First-principles data

Within HSE06 + spin-orbit coupling, hole transport in CaCu2O2 [I41/amd, no. 141] is found to have a maximum power factor divided by relaxation time at 300 K of 14 ×10¹⁰ W/(m K² s), a maximum power factor divided by relaxation time at 600 K of 22 ×10¹⁰ W/(m K² s) and a maximum power factor divided by relaxation time at 900 K of 21 ×10¹⁰ W/(m K² s).

Y4SnTe4 [C2/m, no. 12] was studied in r²SCAN+rVV10 (remark: metallic, and in good metals electrons carry most of the heat), where its ratio of bulk to shear moduli (K/G) equals 1.47, its longitudinal wave velocity equals 3.77 km/s, its S-wave velocity VS equals 2.25 km/s, its mean sound speed equals 2.49 km/s, its Debye temperature equals 233 K and its glass limit of κ_lat equals 0.45 W/mK.

Within LDA, TaNb5N6 [R3, no. 146] (remark: doubtful: it includes the strain energy of another functional's geometry) is found to have an E_form of -1.29 eV per atom.

Within HSE06, substitutional tellurium on the tungsten site (TeW) (6-fold site) in triclinic La2W2O9 (1 in every 4 substituted) is found to have a lattice parameter a of 7.041 Å, a cell parameter along the b axis of 7.260 Å, a c-axis length of 7.358 Å, a mean distance between the dopant and its 6 nearest neighbours of 1.929 Å and a lattice volume change on a per-atom basis of -0.544 %.

In2GeTe4 [I-42m, no. 121] was studied in r²SCAN + spin-orbit coupling (remark: The undoped crystal's own electrons and holes change the coefficient by 10 μV/K or more up to 10¹⁹ per cm³ at 300 K, up to 10²⁰ at 600 K and up to 10²⁰ at 900 K, and the second set's often at heavier doping and lower temperature too. Those values, of which some even have their sign reversed, hang on the gap, and on giving electrons and holes the same relaxation time. r2SCAN usually makes a gap too narrow. HSE06 gives these bands a gap of 0.29 eV), where its thermoelectric power of the undoped crystal at 300 K equals -35 uV/K, its thermoelectric power of the undoped crystal at 600 K equals -37 uV/K and its thermoelectric power of the undoped crystal at 900 K equals -37 uV/K.

La3YV4O16 [C222, no. 21] (300 K) was studied in r²SCAN, where its κph equals 5.3 W/mK, its lattice contribution to thermal conductivity in the isotopically pure limit equals 5.3 W/mK, its κph with boundary scattering for 100 nm grains equals 3.9 W/mK, its thermal diffusivity α (lattice only) equals 2.5 mm²/s, its isochoric volumetric heat capacity equals 2.12 MJ/(m³ K) and its heat-capacity-weighted anharmonic linewidth (% of frequency) equals 2.4.

Within r²SCAN, CaCoGa3 [Pnma, no. 62] is found to have an average volume per atom of 17.6 Å³/atom.

Within r²SCAN, Ti2CO [R3m, no. 160] is found to have an elastic tensor component C11 of 475 GPa, an elastic tensor component C12 of 116 GPa, an elastic tensor component C13 of 105 GPa, an elastic tensor component C33 of 539 GPa, an elastic tensor component C44 of 105 GPa and an elastic tensor component C14 of -12.3 GPa.

Y2Au3Ga5 [P-4m2, no. 115] was studied in r²SCAN, where its mean atoms-in-molecules (AIM) basin volume for Y equals 16.5 Å^3, its mean atoms-in-molecules (AIM) basin volume for Au equals 25.8 Å^3 and its mean atoms-in-molecules (AIM) basin volume for Ga equals 16.4 Å^3.

amorphous La0.65Ti0.27Hf0.08O1.675 was studied in r²SCAN+rVV10 (remark: a learned potential made the glass), where its mass density equals 5.976 g/cc, its E-modulus equals 86.1 GPa, its average coordination number of the cations equals 6.42, its average distance between bonded atoms equals 2.339 Å and its energy of formation ΔEf equals -3.67 eV per atom.

Within r²SCAN+U, pyroxene CaMnGe2O6 is found to have a G-modulus of 47.1 GPa, an E-modulus of 122 GPa, a Poisson's ratio ν of 0.30, a ρ of 4.49 g/cc, an inverse volume compressibility of 96.4 GPa and a universal anisotropy of 0.61.

antifluorite Li2S [Fm-3m] was studied in PBE+D3, where its average volume per atom equals 14.4 Å³/atom. In experiments on Li2S (Fm-3m), the volume is 15.62 Å³/atom (diffraction).

Within r²SCAN, Ba3SrNb2O9 [P63/mmc, no. 194] is found to have a computed volume deformation potential of the minimum direct band gap of 0.20 eV and an inverse volume compressibility of 88.7 GPa.

Within GGA-PBEsol, V4Ir4Zn3Cu [I4mm, no. 107] is found to have a density of states within about 0.4 eV of the Fermi energy of 0.419 states/eV per atom.

Within r²SCAN, CsMg3CdP3 [Pmm2, no. 25] (lattice fixed to that of CsMg3CdAs3) is found to have an average nearest-neighbor distance of 2.772 Å and an average distance from the P site to the atoms in its nearest-neighbour shell of 2.674 Å.

Substitutional phosphorus on the sulfur site complexed with substitutional titanium on the molybdenum site (PS–TiMo) in 2H-molybdenum disulphide was studied in HSE06, where its pairing energy (p-type limit, EF = Ev, energy cost of separating the pair) equals -0.25 eV, its pairing energy (EF = Ev + Eg/2, energy cost of separating the pair) equals -0.81 eV and its pairing energy (neutral defects, energy cost of separating the pair) equals -0.25 eV.

Within r²SCAN, Sr2Pt4CuP3 [P-4m2] is found to have a N(EF) of 0.40 per eV per atom.

Pd8Sb2Se [C2/m, no. 12] was studied in r²SCAN, where its computed band gap equals 0.00 eV.

Within LDA, V6MoFe [Pm-3, no. 200] (remark: doubtful: it includes the strain energy of another functional's geometry) is found to have an E_form of -0.05 eV per atom.

Interstitial H in Ag2ScInO4 [P-3m1] (in equilibrium with the phases into which the crystal would decompose) was studied in r²SCAN with HSE06 band edges, where its midgap formation energy equals 1.26 eV.

YScTe2 [P-3m1, no. 164] was studied in r²SCAN+rVV10, where its DOS at the Fermi level (SOC included) equals 0.64 per eV per atom.

Within DD-r²SCANH with spin-orbit coupling, AgIn5Te8 [P-42m, no. 111] is found to have a computed band gap of 1.03 eV. As measured, AgIn5Te8 (P-42m) has a band gap of 1.11 eV (optical).

Within r²SCAN, Zr8O2N3 [C2/m] is found to have an E_form of -1.80 eV per atom.

Within r²SCAN+rVV10, ordered La3PtSe1.5S0.5 [C2/m, no. 12] is found to have a Se 4p orbital occupancy per atom of 4.5, a band center ε_4p − EF of occupied Se states of -4.04 eV, a S 3p orbital occupancy per atom of 4.6 and a band center ε_3p − EF of occupied S states of -4.46 eV.

CsBi2CuS4 [Cmc21, no. 36] was studied in r²SCANh, where its computed band gap equals 1.27 eV.

Within r²SCAN+U, the Mn 2p3/2 core level of γ-MnO2 [C2/m] is found to have a binding energy EB (E_VBM = 0) of 643.66 eV.

Within r²SCAN with HSE06 band edges, F vacancy in BaAlF5 [P21/c] (site 4e at 0.43 0.62 0.45, in the growth that favours it most) is found to have an energy of formation for net charge +1 with the electron chemical potential at the VBM of -5.68 eV, an energy of formation for net charge 0 with the electron chemical potential at the VBM of 1.74 eV and an energy of formation for net charge -1 with the electron chemical potential at the VBM of 9.98 eV.

lanthanum yttrium oxide [R-3, no. 148] was studied in HSE06+BSE (remark: doubtful), where its Eb (lowest direct exciton) equals 0.672 eV, its optical gap (lowest bright exciton) equals 5.283 eV and its refractive index at 589 nm including excitonic effects equals 2.081.

ZrSn2O6 [P-31m, no. 162] was studied in r²SCAN, where its lowest zone-center optical phonon frequency (negative if imaginary) equals 106.2 1/cm, its average high-frequency dielectric constant equals 4.326, its n_avg (long-wavelength limit, mean over directions) equals 2.080 and its signed birefringence (nε − nω) equals -0.057.

Within r²SCAN+rVV10, R3m NiS(10-11) on P42/m La2Pd2O5(110) is found to have a shortest interatomic distance across the interface of 1.94 Å and an interfacial dipole of 2.00 eV.

Within HSE06 + spin-orbit coupling, electron carriers in B2S2O9 [C2, no. 5] is found to have a thermopower at 600 K for a doping level of 1e+18 cm⁻³ of -524 uV/K, a thermopower at 600 K for a doping level of 1e+19 cm⁻³ of -327 uV/K, a thermopower at 600 K for a doping level of 1e+20 cm⁻³ of -146 uV/K and a thermopower at 600 K for a doping level of 1e+21 cm⁻³ of -32 uV/K.

LuOF [Pnma] (on the lattice of ScOF) was studied in B1WC, where its computed band gap equals 7.34 eV.